Computed values

(CH$_3$Cl)$_2$(Cl$_2$) (space group P2$_1$/c, monoclinic) by rev-vdW-DF2 -> volume 15.1 Å³ per atom
CHf$_2$S$_2$ (space group R-3m, rhombohedral) by HSE06+D3 -> volume 16.7 Å³ per atom
GeNbTh (space group I4/mmm, tetragonal) by r²SCAN -> volume 22.7 Å³ per atom
NiScSe (space group P-1) by r²SCAN+rVV10 -> volume 18.1 Å³ per atom
GdRu$_2$Si$_4$Y (space group Pm, monoclinic) by r²SCAN -> volume 17.7 Å³ per atom
Ba2InAl4Ge3 (space group P-4m2) by r²SCAN -> volume 24.0 Å³ per atom
CaCoGeSi2 (space group I4mm) by PET-OMat-S (machine-learned potential) -> volume 16.7 Å³ per atom
Mn$_3$Se$_6$V (space group R-3, rhombohedral) by SevenNet-0 (machine-learned potential) -> volume 20.8 Å³ per atom
ordered ZnS$_{0.5}$Se$_{0.5}$ (space group Cm, monoclinic) by GGA-PBEsol -> volume 20.8 Å³ per atom
Ga$_2$La$_5$Zn (space group I4/mcm, tetragonal) by r²SCAN -> volume 29.9 Å³ per atom
Tl2Rh2PuO6 (space group C2/m) by r²SCAN -> volume 15.7 Å³ per atom
ordered Hf$_{0.5}$Ti$_{0.5}$Ta$_2$O$_4$N$_2$ (space group P2$_1$, monoclinic) by HSE -> volume 10.6 Å³ per atom
ordered PbSe$_{0.5}$S$_{0.5}$ (space group P4/mmm, tetragonal), (3,3) superlattice by r²SCAN -> volume 28.1 Å³ per atom
Ho3Co4Ge13 (space group Pm-3n) by r²SCAN -> volume 16.5 Å³ per atom
Ir2TiGa (space group Fm-3m) by GGA-PBEsol -> volume 14.2 Å³ per atom
C$_6$H$_{13}$N$_3$O$_9$S$_2$ (space group P-1, triclinic) by r²SCAN+rVV10 -> volume 9.4 Å³ per atom [lab value: volume = 9.93 Å³/atom (293 K, diffraction)]